crystal & space group & system & method & remark & result & measured \\
\hline
Fe$_{2}$Pt$_{2}$Ni$_{3}$ & #65 & - & MACE-MPA-0 (machine-learned potential) & - & volume 12.9 Å³ per atom & - \\
Ba2PdZn4Ga3 & P-4m2 & - & DFT (r2SCAN) & - & unscreened plasma energy of free electrons 4.31 eV; least unscreened plasma energy over polarisations 2.97 eV; lowest plasmon 10.97 eV; plasmonic quality −ε1/ε2 at 633 nm 0.32; sunlight absorbed by an opaque piece 38 %; daylight through a 10 nm film 28 % & - \\
Mg$_{2}$Rh$_{4}$Si$_{3}$ & #64 & - & DFT (r2SCAN) & - & unscreened plasma energy of free electrons 3.13 eV; least unscreened plasma energy over polarisations 2.70 eV; lowest plasmon 20.11 eV; plasmonic quality −ε1/ε2 at 633 nm 0.15; sunlight absorbed by an opaque piece 42 %; daylight through a 10 nm film 30 % & - \\
WSSe & P-6m2 & - & DFT (LDA) & without LO-TO splitting & highest zone-center phonon 431 cm⁻¹ & WSSe (Janus 2H-type monolayer, P3m1): highest zone-centre phonon 423 cm⁻¹ (monolayer, 10 K, Raman) \\
MgCdSi$_{2}$P$_{4}$ & #82 & - & HISS & - & calculated band gap 2.39 eV & - \\
Li2ScSbO & P4/mmm & - & DFT (r2SCAN) & - & states at the Fermi level 0.021 per eV per atom & - \\
L21 Co$_{2}$FeSi & - & - & DFT (LDA) & - & formation energy -0.34 eV per atom & formation enthalpy -154 kJ/mol (powder, 298 K, high-temperature direct synthesis calorimetry) \\
tetragonal lanthanum copper oxysulfide (101) on a rhombohedral alumina(0001) substrate & - & - & r²SCAN+rVV10 & - & work of separation 1.66 J/m²; shortest distance across 1.76 Å; interface dipole -0.57 eV & - \\
WReS$_{3}$Te & #156 & - & rVV10 & - & volume 20.0 Å³ per atom & - \\
amorphous 85.1SiO$_{2}$-14.9Al$_{2}$O$_{3}$ (mol%) & - & - & r²SCAN+rVV10 & a learned potential made the glass; the cells have voids & Cahill-Pohl minimum thermal conductivity at 300 K 1.1 W/(m K); Cahill-Pohl minimum thermal conductivity at high temperature 1.3 W/(m K); longitudinal speed of sound 6.04 km/s; transverse speed of sound 3.63 km/s & - \\
Zn$_{2}$MnS$_{3}$ & #9 & - & DFT (r2SCAN) & - & elastic constant (C46) -10.4 GPa & - \\
AgSiBO$_{4}$ & #82 & - & DFT (r2SCAN) & - & field gradient Vzz (Ag) 6.35 ×10²¹ V/m²; field gradient's asymmetry (Ag) 0.00; field gradient Vzz (Si) 0.21 ×10²¹ V/m²; field gradient's asymmetry (Si) 0.00; field gradient Vzz (B) -0.018 ×10²¹ V/m²; field gradient's asymmetry (B) 0.00 & - \\
Mg$_{2}$Cd$_{3}$S$_{3}$Te$_{2}$ & #8 & neutral V$_{\mathrm{Te}}$ defect (next to 1 Cd and 3 Mg), supercell of 30 atoms & hybrid DFT (HSE06) & - & calculated widest gap near the Fermi level 1.061 eV; calculated gap between filled and empty levels 1.061 eV & - \\
Li2Ni3TeO8 & C2/m & - & r²SCAN+U & Some of its fitted couplings may be false, so none of these values can be relied on & Neel temperature 34 K; mean field temperature 51 K; Curie Weiss temperature 27 K; magnon bandwidth 34 meV; fastest magnon speed 3.2 km/s; slowest magnon speed 2.0 km/s & - \\
BaCu$_{3}$Sb$_{2}$ & #12 & - & DFT (r2SCAN) & elastically unstable & elastic constant (C44) 17.1 GPa; elastic constant (C55) 31.5 GPa; elastic constant (C66) 15.1 GPa; elastic constant (C15) -16.5 GPa; elastic constant (C25) 2.0 GPa; elastic constant (C35) 5.9 GPa & - \\
KAgTe & P63/mmc & - & r²SCAN+rVV10 & - & rms displacement along one axis at 298 K (K) 0.145 Å; rms displacement along one axis at 298 K (Ag) 0.145 Å; rms displacement along one axis at 298 K (Te) 0.130 Å & - \\
FePd$_{5}$Pt$_{6}$ & #71 & - & r²SCAN with spin–orbit coupling & - & magnetic anisotropy constant 3.11 MJ/m³; magnetic anisotropy energy 3.5 meV per magnetic atom; magnetic anisotropy field 17 T; magnetic hardness parameter 4.36; bound on the energy product 41 kJ/m³; spin magnetisation 0.45 T & - \\
Sr$_{4}$ZrN$_{4}$ & #2 & holes & r²SCAN with spin–orbit coupling & The undoped crystal's own electrons and holes change the coefficient by 10 μV/K or more up to 10¹⁸ per cm³ at 900 K, and the second set's often at heavier doping and lower temperature too. Those values hang on the gap, and on giving electrons and holes the same relaxation time. r2SCAN usually makes a gap too narrow. HSE06 gives these bands a gap of 1.76 eV & highest power factor over relaxation time (300 K) 8.2 ×10¹⁰ W/(m K² s); highest power factor over relaxation time (600 K) 13 ×10¹⁰ W/(m K² s) & - \\
Mg3Zn3S2Te4 & P1 & - & PBEsol+U & - & calculated band gap 1.22 eV & - \\
Cu$_{2}$HgGeSe$_{3}$S & #8 & - & r²SCAN with spin–orbit coupling & The undoped crystal's own electrons and holes change the coefficient by 10 μV/K or more up to 10¹⁹ per cm³ at 300 K, up to 10²⁰ at 600 K and up to 10²⁰ at 900 K, and the second set's often at heavier doping and lower temperature too. Those values, of which some even have their sign reversed, hang on the gap, and on giving electrons and holes the same relaxation time. r2SCAN usually makes a gap too narrow. HSE06 gives these bands a gap of 0.58 eV & undoped carriers of each sign (300 K) 1.1e+18 per cm³; undoped carriers of each sign (600 K) 5.9e+18 per cm³; undoped carriers of each sign (900 K) 1.8e+19 per cm³ & - \\
V$_{6}$Fe$_{3}$B & #63 & double counting: fixed, bands: r2scan, kelvin: 600 & r²SCAN+DMFT at 600 K with a fixed double counting, paramagnetic & - & paramagnet's gap by DMFT 0.0 eV; paramagnet's largest lasting local moment along one axis by DMFT 1.01 μB; largest instantaneous local moment along one axis by DMFT 1.98 μB & - \\
Zn$_{0.5}$Cd$_{0.5}$S$_{0.375}$Se$_{0.625}$/Al$_{0.875}$Ga$_{0.125}$As$_{0.25}$Sb$_{0.75}$ heterojunction, coherently strained to (110)-oriented InP & - & - & HSE06 with spin–orbit coupling & - & hole barrier from the first layer into the second -1.519 eV; calculated first layer's gap 1.841 eV; calculated second layer's gap 1.028 eV & - \\
hexagonal molybdenum ditelluride (0001) on zinc-blende zinc telluride (100), fit 2 & - & - & r²SCAN+rVV10 with HSE06 band edges & - & valence offset (film less substrate) -0.509 eV; conduction offset (film less substrate) -1.33 eV & - \\
Na$_{2}$NdPmTe$_{4}$ & #10 & - & hybrid DFT (HSE06) & 4f levels left out & calculated least direct gap 1.71 eV; calculated band gap with spin-orbit coupling 1.42 eV; calculated least direct gap with spin-orbit coupling 1.42 eV & - \\